Computed values

monoclinic MnNbS4 [P2/m, no. 10] by r2SCAN + SOC -> net spin magnetization 0.37 T
monoclinic HfS6Sn2 [C2/m, no. 12], two-dimensional (2D) nanosheet, thickness 1 layer by rev-vdW-DF2 -> surface electron affinity 5.82 eV
orthorhombic Ba3Co2Sn7 [Cmmm, no. 65] by DFT (r2SCAN) -> Co–Sn nearest-neighbor distance 2.59 Å, Ba–Sn nearest-neighbor distance 3.42 Å
trigonal Ag8In3Y [P3m1, no. 156] by DFT (r2SCAN) -> N(EF) 0.22 per eV per atom
rhombohedral F30SeSr7Y6 [R-3, no. 148] by DFT (r2SCAN) -> incompressibility 94 GPa
orthorhombic ordered Ga0.5Al0.5N [Pmc21, no. 26] by DFT (r2SCAN) (remark: signs depend on the cell's orientation) -> optical-phonon contribution to the Pockels tensor element r33 1.26 pm/V, optical-phonon contribution to the Pockels tensor element r13 -0.67 pm/V, optical-phonon contribution to the Pockels tensor element r23 -0.72 pm/V, optical-phonon contribution to the Pockels tensor element r51 -0.44 pm/V, optical-phonon contribution to the Pockels tensor element r42 -0.44 pm/V
δ-Cu7In3 by DFT (r2SCAN) -> ε2 at 3 eV excluding the intraband (Drude) term 11, ε2 at 5 eV excluding the intraband (Drude) term 6.1
rhombohedral La2Ni3Ru [R-3m, no. 166] by DFT (r2SCAN) -> ε2 at 0.5 eV excluding the intraband (Drude) term 61, ε2 at 0.75 eV excluding the intraband (Drude) term 49, ε2 at 1 eV excluding the intraband (Drude) term 44, ε2 at 1.25 eV excluding the intraband (Drude) term 45, ε2 at 1.5 eV excluding the intraband (Drude) term 42, ε2 at 2 eV excluding the intraband (Drude) term 23
tetragonal Co2PdTa [P4/mmm, no. 123] by r2SCAN + SOC -> orbital moment of Co for c-axis magnetisation 0.029 Bohr magnetons, cobalt orbital moment m_orb for S ∥ a 0.034 Bohr magnetons
monoclinic FO4PZr [C2/c, no. 15], for T = 300 K by DFT (r2SCAN) -> 50% thermal conductivity accumulation frequency at 100 nm grain size 72 cm^-1, 90% thermal conductivity accumulation frequency at 100 nm grain size 285 cm^-1
tetragonal LaNb2Os2 [I4/mmm, no. 139] by DFT-PBEsol -> theoretical electronic band gap 0.00 eV
orthorhombic dipotassium manganese tetrafluoride (K2MnF4) [Fmmm, no. 69], cell parameters taken from Rb2MnF4 by DFT (LDA) -> theoretical electronic band gap 1.93 eV
orthorhombic CoO5Sn2 [Cmcm, no. 63] by hybrid DFT (HSE06) -> theoretical lowest direct bandgap 2.42 eV, theoretical SOC-corrected band gap 2.28 eV
CaMg5Bi4 [P-3m1] by r2SCAN + SOC (remark: The undoped crystal's own electrons and holes change the coefficient by 10 μV/K or more up to 10¹⁹ per cm³ at 300 K, up to 10²⁰ at 600 K and up to 10²⁰ at 900 K, and the second set's often at heavier doping and lower temperature too. Those values, of which some even have their sign reversed, hang on the gap, and on giving electrons and holes the same relaxation time. r2SCAN usually makes a gap too narrow. HSE06 gives these bands no gap) -> S (undoped, 300 K) -57 uV/K, S (undoped, 600 K) -77 uV/K, S (undoped, 900 K) -79 uV/K
monoclinic AmBa4Ir3O12 [C2/m, no. 12] by DFT (r2SCAN) -> formation energy relative to the convex hull 0.0 meV per atom, cohesion energy 5.46 eV/atom, crystallographic density Dx 8.81 g/cm3, ΔEf with SOC -2.203 eV/atom
tetragonal InY2Zr [P4/mmm, no. 123] by DFT (r2SCAN) -> bulk resistivity times mean free path along the axis where the product is largest 37.4 ×10⁻¹⁶ Ω m²
WRh4Ir2Pt2 [C2/m] by DFT (r2SCAN) -> formation energy -0.18 eV/atom
burnt lime (CaO), based on the r2SCAN crystal structure by PBEsol with ACBN0's U's -> theoretical electronic band gap 6.09 eV; vs observed: band gap = 7.0 eV
titanite-type CaGe2O5 [C2/c, no. 15], ε_biax = +1.2% in the (100) plane by rigid-ion Morse (force field) -> strain energy 3.321 meV per atom, mean biaxial stress (tension positive) 3.657 GPa
tetragonal Ge2LaRhZn [I-4m2, no. 119] by DFT (r2SCAN) -> ε2 at 3 eV excluding the intraband (Drude) term 9.8, ε2 at 5 eV excluding the intraband (Drude) term 12
monoclinic Ag3BaMg9 [C2/m, no. 12] by DFT (r2SCAN) -> abs. cross section per particle volume (small sphere in water, 400–700 nm) 16 μm²/μm³, abs. cross section per particle volume (small sphere in water, 700–1350 nm) 3.2 μm²/μm³
(001)-oriented monoclinic C4H8K2N4NiO10 surface [P21/c, no. 14], H (out of H2ON) termination above HO, a half-occupied layer of O, a half-occupied layer of O, N, K, HON (out of H2ON) and C, from the bulk band edges by r2SCAN+U+rVV10 -> valence band maximum below the vacuum level 5.20 eV
tetragonal In2OY4 [I4/mmm, no. 139] by DFT (r2SCAN) -> N(EF) 0.17 per eV per atom
monoclinic Li3PaPu2Se6 [C2/m, no. 12] by DFT (r2SCAN) -> average volume per atom 24.6 Å^3/atom